{"formula": "KCuZnS2", "sg": "I-4m2", "xc": "r2SCAN+rVV10", "remark": "without LO-TO splitting", "highest zone-center phonon frequency [cm-1]": 300}
{"formula": "LaCuOS", "sg": "P4/nmm", "xc": "r2SCAN+rVV10", "remark": "without LO-TO splitting", "highest zone-center phonon frequency [cm-1]": 473}
{"formula": "perovskite KTaO3", "case": "pressure: 15 GPa", "observed": "KTaO3 (Pm-3m) at ambient pressure: highest zone-centre phonon = 546 cm⁻¹ (single crystal, 300 K, hyper-Raman scattering)", "xc": "PBEsol", "remark": "without LO-TO splitting", "highest zone-center phonon frequency [cm-1]": 631}
{"formula": "CaCu2", "sg": "I4/mmm", "xc": "PET-MAD-S 1.6 (machine-learned potential)", "remark": "without LO-TO splitting", "highest zone-center phonon frequency [cm-1]": 215}
{"formula": "BeGeAs2", "sg": "R3m", "xc": "PET-MAD-S 1.6 (machine-learned potential)", "remark": "without LO-TO splitting", "highest zone-center phonon frequency [cm-1]": 525}
{"formula": "CuAu-ordered GaAs0.5Sb0.5", "sg": "P-4m2", "case": "+1.2% (001) biaxial strain", "xc": "LDA", "remark": "without LO-TO splitting", "highest zone-center phonon frequency [cm-1]": 240}
{"formula": "ordered Mg0.75Hg0.25Se", "sg": "P-43m", "xc": "PBEsol", "remark": "without LO-TO splitting", "highest zone-center phonon frequency [cm-1]": 294}
{"formula": "InAl2N3", "sg": "P3m1", "xc": "PBEsol", "remark": "without LO-TO splitting", "highest zone-center phonon frequency [cm-1]": 779}
{"formula": "chernovite (YAsO4)", "observed": "highest zone-centre phonon = 888 cm⁻¹ (powder, Raman)", "xc": "r2SCAN", "remark": "without LO-TO splitting", "highest zone-center phonon frequency [cm-1]": 884}
{"formula": "ZnO", "sg": "F-43m", "case": "-1.2% (001) biaxial strain", "observed": "unstrained ZnO (P63mc): highest zone-centre phonon = 551.7 cm⁻¹ (single crystal, 10 K, inelastic neutron scattering)", "xc": "PBE+D3", "remark": "without LO-TO splitting", "highest zone-center phonon frequency [cm-1]": 424}
{"formula": "CaGa", "sg": "Cmcm", "xc": "PBEsol", "remark": "without LO-TO splitting", "highest zone-center phonon frequency [cm-1]": 217}
{"formula": "ordered Na0.5Li0.5TaO2", "sg": "R3m", "xc": "r2SCAN", "remark": "without LO-TO splitting", "highest zone-center phonon frequency [cm-1]": 686}
{"formula": "KLiTe", "sg": "P4/nmm", "xc": "PET-OMAD-S (machine-learned potential)", "remark": "without LO-TO splitting", "highest zone-center phonon frequency [cm-1]": 328}
{"formula": "RuWMo2", "sg": "Fm-3m", "xc": "PBE", "remark": "without LO-TO splitting", "highest zone-center phonon frequency [cm-1]": 171}
{"formula": "NiCu2Al", "sg": "F-43m", "xc": "PBEsol", "remark": "without LO-TO splitting", "highest zone-center phonon frequency [cm-1]": 318}
{"formula": "Fe2PtPd", "sg": "Pmmm", "xc": "MACE-MPA-0 (machine-learned potential)", "remark": "without LO-TO splitting", "highest zone-center phonon frequency [cm-1]": 203}